Cu3AsTe2Se2 (C2), +1% uniaxial strain along [001] by r2SCAN meta-GGA (remark: without LO-TO splitting) → ω_max(Γ) 207 cm-1
Li2B6O9F2 (Cc), free holes by r²SCAN with spin–orbit coupling (remark: The holes are so heavy that they may hop rather than move in bands, which the calculation assumes) → S at carrier concentration 1e+18 cm⁻³ and T = 900 K 794 μV/K, S at carrier concentration 1e+19 cm⁻³ and T = 900 K 596 μV/K, S at carrier concentration 1e+20 cm⁻³ and T = 900 K 397 μV/K, S at carrier concentration 1e+21 cm⁻³ and T = 900 K 196 μV/K
NaZnBi6 (P3m1) by r2SCAN meta-GGA → computed band gap 0.00 eV
Ba4LaPd3O12 (C2/m) by r2SCAN meta-GGA → ρλ along the worst axis 161 ×10⁻¹⁶ Ω m², spin polarization of the current -96 %
YScCr2O6 (R3) by HSE06 hybrid DFT → computed band gap 4.61 eV
SbPS4 (C2221), Bi substituting for Sb, 1 in 8 by r2SCAN meta-GGA → computed largest energy gap near the Fermi level 2.119 eV, computed E_gap (HOMO-LUMO) 2.119 eV
LaIrSiP (P4/nmm), (113) face, outermost layer P (out of LaP), subsurface La (out of LaP) and Si by r2SCAN meta-GGA → γ_surf 1.16 J m⁻²
Fe31Si12 (P321) by r2SCAN meta-GGA → Bader volume averaged over Fe sites 11.0 Å3, Bader volume averaged over Si sites 13.3 Å3
Ge5Si7 (Pmm2) by DFT-LDA → computed largest energy gap near the Fermi level 0.323 eV, computed E_gap (HOMO-LUMO) 0.323 eV
PdCuSbSeS (Cmc2_1) by DFT (PBEsol) → density of states N(E) averaged over approximately E_F ± 0.2 eV 0.418 states/eV per atom
TiTaMn (Imma) by r2SCAN meta-GGA → Ti-site μ_spin magnitude (incl. SOC) 0.72 μ_B, Ta-site μ_spin magnitude (incl. SOC) 0.31 μ_B, Mn-site μ_spin magnitude (incl. SOC) 2.01 μ_B, total spin magnetization with SOC 0.50 μB per formula unit
Bi5Ti2O12 (C2/m) by r2SCAN meta-GGA → ΔE_hull 62 meV/atom, cohesive energy of the solid 4.76 eV per atom, ρ 8.28 g/cm3, formation enthalpy with spin-orbit coupling -1.733 eV per atom
Ba2ZnWO6 (Fm-3m), (110) surface by r2SCAN meta-GGA → surface ionisation energy 5.79 eV
ferroelectric lithium metaniobate (R3c), gallium-on-lithium substitution by r²SCAN with HSE06 band edges (remark: further charges may be stable) → FWHM at 300 K of the luminescence from hole capture by a centre of charge +1 0.57 eV
Pd2PtAu6 (C2/m) by r2SCAN meta-GGA → DOS at the Fermi level (SOC included) 0.34 per eV per atom
Mg5Zn4Sn (P4/mmm) by r2SCAN meta-GGA → imaginary part of the dielectric constant due to interband transitions at 0.5 eV 163, imaginary part of the dielectric constant due to interband transitions at 0.75 eV 74, imaginary part of the dielectric constant due to interband transitions at 1 eV 50, imaginary part of the dielectric constant due to interband transitions at 1.25 eV 24, imaginary part of the dielectric constant due to interband transitions at 1.5 eV 15, imaginary part of the dielectric constant due to interband transitions at 2 eV 13
Sr2LaIrO6 (R-3) by r2SCAN meta-GGA → magnetic moment on the iridium atom 0.89 μ_B, magnetic moment on the oxygen atom 0.11 μ_B
Al2As3F15 (P31m) by r2SCAN meta-GGA → ρ 2.65 g/cm3, formation energy with respect to competing phases 115 meV/atom, cohesive energy of the solid 4.24 eV per atom
Rb2SrNiF6 (Fm-3m) by HSE06 hybrid DFT → computed band gap 6.52 eV
Ag2NiMn2S6 (C2/m) by r2SCAN meta-GGA → n-type DOS effective mass 4.0 mₑ, conduction band effective density of states N_c at 300 K 2e+20 cm^-3, energy of the next same-spin conduction band above the lowest conduction band 0.07 eV, m_h* 1.5 mₑ, density of states effective mass of holes 4.1 mₑ, N_v at 300 K 2.1e+20 cm^-3
Ba3HoRu2O9 (P6_3/mmc) by r2SCAN meta-GGA → rms vibrational amplitude of oxygen in the c direction at 298 K 0.093 Å, rms displacement of O perpendicular to c at 298 K 0.096 Å
NaCe3GeS7 (P6_3) by r2SCAN meta-GGA → second-order elastic constant C11 105 GPa, second-order elastic constant C12 35.5 GPa, second-order elastic constant C13 48.5 GPa, second-order elastic constant C33 94.7 GPa, second-order elastic constant C44 40.4 GPa
Li8NpS6 (R-3) by r2SCAN meta-GGA → ΔE_hull 0.0 meV/atom, cohesive energy of the solid 3.91 eV per atom, ρ 3.10 g/cm3, formation enthalpy with spin-orbit coupling -1.593 eV per atom
Si3Ge4 (C2/m), P = 1 GPa by r2SCAN meta-GGA → maximum distance from Si to its first-shell neighbors 2.398 Å, ΔV/V_0 -1.166 %
Rb2MoBr5Cl (Fmm2) by r²SCAN+U+rVV10 → energy separation to the next valence band of the same spin 0.00 eV
chalcopyrite silver gallium ditelluride by rVV10 → mean atomic volume 32.1 Å³/atom; vs experiment: volume = 29.51 Å³/atom (diffraction)
LaCuTe2 (P-42_1m) by HSE06 hybrid DFT → computed direct band gap 1.76 eV, computed band gap in the presence of spin-orbit coupling 1.57 eV, computed smallest same-k valence-to-conduction gap with SOC 1.57 eV
BaGa2Si2O8 (C2/c) by r2SCAN meta-GGA → enthalpy of formation -2.78 eV per atom
Nb2Ni3Ga (Fmmm) by r2SCAN meta-GGA → first-neighbor distance r(Ni–Ga) 2.40 Å, closest Nb–Nb contact distance 2.56 Å
Cu3P4S3Br3 (Pnma), tellurium-on-bromine substitution, 8d site (0.2, 0.05, 0.84) by r²SCAN with HSE06 band edges → number of unpaired electrons in the +1 charge state 0.00, number of unpaired electrons in the 0 charge state 1, number of unpaired electrons in the -1 charge state 0.00
KGd(SeO4)2 (P-3m1) by r2SCAN meta-GGA → Weiss temperature -0.63 K
Nb6MoFe (I4/mmm) by r2SCAN meta-GGA → ρλ along the worst axis 14.5 ×10⁻¹⁶ Ω m²